First-principles data

Crystal & Space group & Functional & Predicted Stokes shift ΔS of the Ce³⁺ activator [eV] & Estimated PL linewidth of each Ce(III) doublet component at room temperature [meV] \\
\hline
Sr9Lu3ScGa2O18 & P-3c1 & an estimate of Ce³⁺'s light (PBEsol ΔSCF and a learned potential's force constants) & 0.19 & 188 \\
CaHf(PO4)2 & Pnma & an estimate of Ce³⁺'s light (r2SCAN+U ΔSCF and a learned potential's force constants) & 0.33 & 237 \\
La3AcO4Cl4 & Pmm2 & an estimate of Ce³⁺'s light (PBEsol ΔSCF and a learned potential's force constants) & 0.51 & 283 \\